* FeEuNaH6 (F-43m): DFT (r2SCAN) calculated E_g 0.20 eV
* TiSnO3 (P21/m), Al on Ti's site, in the growth that favours it most: r²SCAN+rVV10 with HSE06 band edges E_form (E_F at midgap) 0.13 eV
* amorphous Zr2Al2O7, V on Zr's site: hybrid DFT (HSE06) (remark: this method missed its lab check; a learned potential made the glass) standard deviation of the vertical +1 → 0 trap level above the valence band edge, taken over sites 0.19 eV, standard deviation of the vertical 0 → +1 trap level above the valence band edge, taken over sites 0.31 eV, standard deviation of the vertical 0 → -1 trap level above the valence band edge, taken over sites 0.51 eV, standard deviation of the vertical -1 → 0 trap level above the valence band edge, taken over sites 0.36 eV, standard deviation of the vertical -2 → -1 trap level above the valence band edge, taken over sites 0.40 eV
* TiNb2Mo6 (P-1), (010) surface, 13.3 Å film: DFT-PBEsol E_surf 2.87 J/m2
* AlGaIn2As3P (Cm), (001) plane strained biaxially by +2%: DFT-PBEsol lowest q = 0 optical phonon frequency ν_opt (minus sign if imaginary) 51.71 cm-1
* PdFe4Cr (F-43m): r²SCAN with spin–orbit coupling m_orb(Cr) for M ∥ a -0.012 μ_B, m_orb(Fe) for M ∥ a 0.034 μ_B, m_orb(Pd) for M ∥ a 0.032 μ_B
* NiBiKBr6 (P312): r²SCAN+U+rVV10 effective hole mass parallel to the ab plane 7.3 m0, hole mass parallel to the c-axis 8.5 m0
* CeCs2S2Cl2 (I4/mmm): r²SCAN+rVV10 absolute value of the nuclear quadrupole coupling constant of sulfur 0.652 MHz, max. NQR freq. (S) 0.330 MHz, V_zz(Cl) 2.52 ×10²¹ V/m², asymmetry parameter of the electric field gradient at Cl 0.00, absolute value of the nuclear quadrupole coupling constant of chlorine 4.98 MHz, max. NQR freq. (Cl) 2.49 MHz
* GaBiSbO6 (P-31c): DFT (r2SCAN) V_zz(O) -11.2 ×10²¹ V/m², asymmetry parameter of the electric field gradient at O 0.61, absolute value of the nuclear quadrupole coupling constant of oxygen 6.96 MHz, max. NQR freq. (O) 1.97 MHz
* β-SrCN2 (R-3m), Li on Sr's site, in the growth that favours it most: r²SCAN with HSE06 band edges (remark: further charges may be stable) E_form (E_F at midgap) 2.02 eV
* TaHf5C6 (C2/m), dilute-limit Cu incorporation: DFT (r2SCAN) (remark: it replaces C; with a chemical potential of -1.38 eV for the replaced atom) heat of solution with respect to the pure elemental solute 2.31 eV
* monoclinic NbAlO4, T = 300 K: DFT (r2SCAN) phonon thermal conductivity 12 W/mK, monoisotopic lattice thermal conductivity 12 W/mK, κ_L at 100 nm grain size 7.0 W/mK, thermal diffusivity of the lattice 4.9 mm²/s, volumetric heat capacity at constant volume 2.47 MJ/(m³ K), heat-capacity-weighted relative anharmonic linewidth (% of phonon frequency) 1.6 [lab value: thermal conductivity 2 W/(m K) (polycrystal, 90.6% dense, 298 K, laser flash with DSC heat capacity)]
* O1-NiO2 (P-3m1), Mg dopant on a Ni site (Mg(Ni)), 1/9 substitution: PBEsol+DMFT largest persistent d-electron local moment in the paramagnet 0.076 μ_B, largest equal-time local magnetic moment of any d shell 1.225 μ_B
* Ga2MgSe2S2 (R-3m): r²SCAN+rVV10 ρ 4.07 g/cm3, formation energy with respect to competing phases -12 meV atom⁻¹, cohesive energy 3.82 eV/atom
* Y3LuZr2P6 (Amm2): DFT-PBEsol (remark: doubtful: it relaxed to a cell whose proportions differ from the given one's by over 8%) K_0 110 GPa
* Hf2GaN (R3m): DFT (r2SCAN) Hf 5d PDOS at E_F (states/eV/Hf atom) 0.47, Ga 4s PDOS at E_F (states/eV/Ga atom) 0.014, Ga 4p PDOS at E_F (states/eV/Ga atom) 0.17, N 2p PDOS at E_F (states/eV/N atom) 0.047
* Rh5VMg4 (P4/mmm): DFT (r2SCAN) product of resistivity and electron mean free path along the least favourable axis 25.1 ×10⁻¹⁶ Ω m², transport spin polarisation -10 %
* Bi2Al3SbO6 (C2/m): TM V/N 13.3 Å³ per atom
* scheelite-type ZnCaF4, Al dopant on a Zn site (Al(Zn)): r²SCAN with HSE06 band edges number of unpaired electrons in the +1 charge state 0.00, number of unpaired electrons in the 0 charge state 1, number of unpaired electrons in the -1 charge state 0.00
* Nb2CrO6 (P4_2/mnm): r²SCAN+U energy above hull (E_hull) 4 meV atom⁻¹, ρ 5.52 g/cm3
* Ge4Se7F2 (C2): HSE06+D3 V/N 24.6 Å³ per atom
* Zr3CoS6 (R-3): r²SCAN with spin–orbit coupling μ₀M_spin 0.11 T
* Na2K3I5 (Immm), Te dopant on an I site (Te(I)) (next to 4 K and 2 Na), 1/15 substitution: DFT (r2SCAN) substitutional energy 2.56 eV
* Ni2P5O16 (P2/c): r²SCAN+U Ni 3d PDOS at E_F (states/eV/Ni atom) 0.43, P 3p PDOS at E_F (states/eV/P atom) 0.010, O 2p PDOS at E_F (states/eV/O atom) 0.16